Calculated properties

Task: estimate the SOGGA11 result for GaIn4P2As3 [Imm2] (+3% biaxial strain in the (001) plane).
Answer: mean atomic volume 27.0 Å³/atom

Task: estimate the r2SCAN result for Pd12Si7Y2 [P-3, trigonal].
Answer: C15 0.5 GPa

Task: estimate the r2SCAN result for Al substituting for Ge at the NiGe(001)/Ge(001) interface (sheet concentration of 1.03×10¹⁴ atoms/cm²) (remark: the Fermi level reaches a band edge; an idealized interface; this method failed its lab check).
Answer: electron barrier height 0.38 eV and φB,p -0.03 eV

Task: estimate the RPBE result for La4Ni3O10 [Cmce].
Answer: a-axis lattice constant 5.465 angstrom, cell length b 28.475 angstrom and lattice constant c 5.599 angstrom
Measurements on it find a = 5.413, b = 27.96, c = 5.462 Å (diffraction, on the paper's own axes).

Task: estimate the r2SCAN result for B4Li2O7 [I41cd, tetragonal].
Answer: αe 2.58, electron polaron binding energy 235 meV, polaron effective mass m*p (electron) 1.1 m_0, Fröhlich coupling constant α for holes 8.47 and averaged LO-phonon energy ELO 88 meV

Task: estimate the r2SCAN with HSE06 band edges result for a Li interstitial defect in β-MgO4S (growth conditions giving the lowest defect formation energy) (remark: further charges may be stable).
Answer: defect formation energy at the valence band maximum (q = +1) -2.96 eV

Q: What does r2SCAN+U give for Mn3O4F2 [P1]?
A: The Curie–Weiss temperature is 64 K.

Q: What does r2SCAN+rVV10 give for AsSbTe3 [C2/m, monoclinic]?
A: The bulk modulus is 25 GPa.

Task: estimate the PBEsol result for Co5In2Ni [R3m, rhombohedral] (biaxial ε∥ = -2%, (10-10) plane).
Answer: lattice constant c 47.51 angstrom, calculated density 9.369 g cm⁻³, mean NN distance 2.448 angstrom, minimum first-shell coordination distance d_min of Co 2.360 angstrom, first-shell Co bond distance (max.) 2.779 angstrom and lattice strain Δd/d0 of the (10-10) planes 2.651 %

Q: What does PBEsol give for Cl6Rb3Sc [R-3, rhombohedral]?
A: The bulk modulus is 16 GPa.

Q: What does r2SCAN give for a neutral O monovacancy in HNdO [P4/nmm, tetragonal] (O-rich regime)?
A: The energy of formation is 6.70 eV.

Q: What does r2SCAN give for Au2Ca3Zn9 [Immm, orthorhombic]?
A: The real dielectric function ε1(633 nm) is -14 and the imaginary permittivity ε″ at 633 nm is 15.